Computed values

rhombohedral zinc indium selenide Zn2In2Se5 [No. 160]
functional: HSE06
theoretical band gap: 0.54 eV

orthorhombic cadmium zinc sulfide Cd2ZnS3 [No. 36]
functional: HSE06
theoretical band gap: 2.47 eV

cubic intermetallic SrAg4Sn [No. 216]
functional: PBEsol+SOC
theoretical band gap: 0.00 eV

rhombohedral GeCl3 [No. 167]
functional: r2SCAN
theoretical band gap: 0.00 eV

tetragonal intermetallic FeNiPd2 [No. 123]
functional: r2SCAN
theoretical band gap: 0.00 eV

orthorhombic Sc2S2Te (010) [No. 71], 10.1 Å film
functional: PBEsol
theoretical band gap: 1.14 eV

Heusler NbNi2Ga (110), 8.4 Å film
functional: PBEsol
theoretical band gap: 0.00 eV
measured: bulk NbNi2Ga (Fm-3m): band gap 0 eV (a metal, no gap)

monoclinic Ag4ICl8 [No. 12]
functional: r2SCAN+rVV10
theoretical band gap: 0.00 eV

orthorhombic hafnium diselenide [No. 62]
functional: BLYP
theoretical band gap: 0.37 eV
measured: HfSe2 (P-3m1): band gap 1.1 eV

monoclinic K3Ta2AsS11 [No. 9], on the r2SCAN structure
functional: an optimally tuned hybrid with spin-orbit coupling
theoretical band gap: 3.32 eV
measured: optical gap 2.21 eV (powder, electronic absorption spectroscopy)

monoclinic strontium nickel rhenium oxide SrNiReO6 [No. 5]
functional: HSE06
theoretical band gap: 2.62 eV

monoclinic rubidium strontium cerium bromide Rb2SrCeBr8 [No. 10]
functional: HSE06
theoretical band gap: 1.89 eV

tetragonal CaAgGeSi2 [No. 107]
functional: HSE03
theoretical band gap: 0.00 eV

monoclinic NiAsP [No. 14]
functional: r2SCAN
theoretical band gap: 0.00 eV

triclinic tantalum vanadium fluoride Ta2VF12 [No. 2]
functional: r2SCAN+U+rVV10
theoretical band gap: 2.05 eV

monoclinic LiNO2·H2O [No. 14]
functional: DD-r2SCANH
theoretical band gap: 8.04 eV

rhombohedral Li3Cr3GeO8 [No. 166]
functional: HSE06
theoretical band gap: 4.99 eV

Bi2O3 [Cmcm]
functional: DD-r2SCANH with spin-orbit coupling
theoretical band gap: 1.37 eV
measured: Bi2O3 (α, monoclinic, P21/c): band gap 2.8 eV

rhombohedral YGe2Si6O [No. 166]
functional: r2SCAN
theoretical band gap: 0.81 eV

cubic copper tantalum telluride [No. 215]
functional: CAM-B3LYP
theoretical band gap: 4.33 eV

tetragonal trifluorosulfonium tetrafluoroborate [No. 82]
functional: HSE06+D3
theoretical band gap: 7.70 eV

AgAsS2 [P21]
functional: HSE06
theoretical band gap: 1.73 eV
measured: AgAsS2 (phase not stated): band gap 2.11 eV (295 K, indirect, polarization parallel to crystal axis, indirect absorption edge)

YBi3Mo2O12 [C2/c]
functional: r2SCAN
theoretical band gap: 3.17 eV

cubic intermetallic TiVFeCo [No. 216], -0.8% biaxial strain in the (001) plane
functional: PBEsol
theoretical band gap: 0.00 eV